Computed values

| Crystal | Symmetry | measured | Theory | Result |
|---|---|---|---|---|
| BaPd12B4 | Im-3 | - | a learned potential, quasi-harmonic to first order, on a structure that the potential relaxed and DFT didn't | mean linear thermal expansion at 300 K by a learned potential 10.2 10⁻⁶/K; mean linear thermal expansion from 300 to 1000 K by a learned potential 11.0 10⁻⁶/K; mean Grüneisen parameter at 300 K by a learned potential 1.66; thermal pressure coefficient at 300 K by a learned potential 4.25 MPa/K; thermal expansion along a at 300 K by a learned potential 10.2 10⁻⁶/K; thermal expansion along b at 300 K by a learned potential 10.2 10⁻⁶/K |
| Ag3CoCl8 | R-3 | - | PET-OMat, quasi-harmonic to first order (on a structure that the potential relaxed and DFT didn't) | mean linear thermal expansion at 300 K by a learned potential 4.4 10⁻⁶/K; mean Grüneisen parameter at 300 K by a learned potential 0.09; thermal expansion along a at 300 K by a learned potential 19.7 10⁻⁶/K; thermal expansion along b at 300 K by a learned potential 19.7 10⁻⁶/K; thermal expansion along c at 300 K by a learned potential -26.2 10⁻⁶/K |
| lanthanum | Fm-3m | La (P63/mmc): linear thermal expansion coefficient 5.1 10⁻⁶/K (273 to 373 K), Grüneisen parameter 1 (approximate), linear thermal expansion coefficient 1 10⁻⁶/K (in the basal plane, 293 K) | a learned potential, quasi-harmonic to first order, on a structure that the potential relaxed and DFT didn't | mean linear thermal expansion at 300 K by a learned potential 4.3 10⁻⁶/K; mean linear thermal expansion from 300 to 1000 K by a learned potential 4.3 10⁻⁶/K; mean Grüneisen parameter at 300 K by a learned potential 0.33; thermal pressure coefficient at 300 K by a learned potential 0.37 MPa/K; thermal expansion along a at 300 K by a learned potential 4.3 10⁻⁶/K; thermal expansion along b at 300 K by a learned potential 4.3 10⁻⁶/K |
| Li4MoO5 | P-1 | - | a learned potential, quasi-harmonic to first order, on a structure that the potential relaxed and DFT didn't | mean linear thermal expansion at 300 K by a learned potential 23.8 10⁻⁶/K; mean Grüneisen parameter at 300 K by a learned potential 1.63; thermal pressure coefficient at 300 K by a learned potential 5.70 MPa/K |
| half-Heusler ScPtSb | F-43m | - | PET-OMAD, quasi-harmonic to first order (on a structure that the potential relaxed and DFT didn't) | mean linear thermal expansion at 300 K by a learned potential 9.1 10⁻⁶/K; mean linear thermal expansion from 300 to 1000 K by a learned potential 9.5 10⁻⁶/K; mean Grüneisen parameter at 300 K by a learned potential 1.69; thermal expansion along a at 300 K by a learned potential 9.1 10⁻⁶/K; thermal expansion along b at 300 K by a learned potential 9.1 10⁻⁶/K; thermal expansion along c at 300 K by a learned potential 9.1 10⁻⁶/K |
| CaAuCd | P-62m | - | PET-OMAD, quasi-harmonic to first order, on a structure that the potential relaxed and DFT didn't | mean linear thermal expansion at 300 K by a learned potential 19.4 10⁻⁶/K; thermal expansion along a at 300 K by a learned potential 17.8 10⁻⁶/K; thermal expansion along b at 300 K by a learned potential 17.8 10⁻⁶/K; thermal expansion along c at 300 K by a learned potential 22.8 10⁻⁶/K |
| Li5Pd6P6 | Im-3m | - | a learned potential, quasi-harmonic to first order, on a structure that the potential relaxed and DFT didn't | mean linear thermal expansion at 300 K by a learned potential 15.9 10⁻⁶/K; mean linear thermal expansion from 300 to 1000 K by a learned potential 17.2 10⁻⁶/K; mean Grüneisen parameter at 300 K by a learned potential 1.34; thermal pressure coefficient at 300 K by a learned potential 3.34 MPa/K; thermal expansion along a at 300 K by a learned potential 15.9 10⁻⁶/K; thermal expansion along b at 300 K by a learned potential 15.9 10⁻⁶/K |
| La6Al2As7 | R-3 | - | PET-OMat, quasi-harmonic to first order (on a structure that the potential relaxed and DFT didn't) | mean linear thermal expansion at 300 K by a learned potential 11.4 10⁻⁶/K; mean linear thermal expansion from 300 to 1000 K by a learned potential 11.7 10⁻⁶/K; thermal expansion along a at 300 K by a learned potential 8.5 10⁻⁶/K; thermal expansion along b at 300 K by a learned potential 8.5 10⁻⁶/K; thermal expansion along c at 300 K by a learned potential 17.3 10⁻⁶/K |
| BaCu2Se2 | Pnma | Grüneisen parameter 2.03 (295 K, heat capacity with expansion and bulk modulus from synchrotron XRD) | a learned potential, quasi-harmonic to first order, on a structure that the potential relaxed and DFT didn't | mean linear thermal expansion at 300 K by a learned potential 19.6 10⁻⁶/K; mean Grüneisen parameter at 300 K by a learned potential 1.99; thermal pressure coefficient at 300 K by a learned potential 3.73 MPa/K; thermal expansion along a at 300 K by a learned potential 22.5 10⁻⁶/K; thermal expansion along b at 300 K by a learned potential 21.3 10⁻⁶/K; thermal expansion along c at 300 K by a learned potential 15.1 10⁻⁶/K |
| NaSc4P4 | P4/nmm | - | a learned potential, quasi-harmonic to first order, on a structure that the potential relaxed and DFT didn't | mean linear thermal expansion at 300 K by a learned potential 11.5 10⁻⁶/K; mean linear thermal expansion from 300 to 1000 K by a learned potential 12.4 10⁻⁶/K; mean Grüneisen parameter at 300 K by a learned potential 1.07; thermal pressure coefficient at 300 K by a learned potential 1.89 MPa/K; thermal expansion along a at 300 K by a learned potential 9.0 10⁻⁶/K; thermal expansion along b at 300 K by a learned potential 9.0 10⁻⁶/K |
| LuY2Tc | Pnma | - | a learned potential, quasi-harmonic to first order, on a structure that the potential relaxed and DFT didn't | mean linear thermal expansion at 300 K by a learned potential 9.0 10⁻⁶/K; mean linear thermal expansion from 300 to 1000 K by a learned potential 9.2 10⁻⁶/K; mean Grüneisen parameter at 300 K by a learned potential 1.11; thermal pressure coefficient at 300 K by a learned potential 1.72 MPa/K; thermal expansion along a at 300 K by a learned potential 17.3 10⁻⁶/K; thermal expansion along b at 300 K by a learned potential 12.6 10⁻⁶/K |
| Mo2P3 | P6_3/mmc | - | a learned potential, quasi-harmonic to first order, on a structure that the potential relaxed and DFT didn't | mean linear thermal expansion at 300 K by a learned potential 4.9 10⁻⁶/K; mean linear thermal expansion from 300 to 1000 K by a learned potential 5.6 10⁻⁶/K; mean Grüneisen parameter at 300 K by a learned potential 1.12; thermal pressure coefficient at 300 K by a learned potential 2.48 MPa/K; thermal expansion along a at 300 K by a learned potential 5.6 10⁻⁶/K; thermal expansion along b at 300 K by a learned potential 5.6 10⁻⁶/K |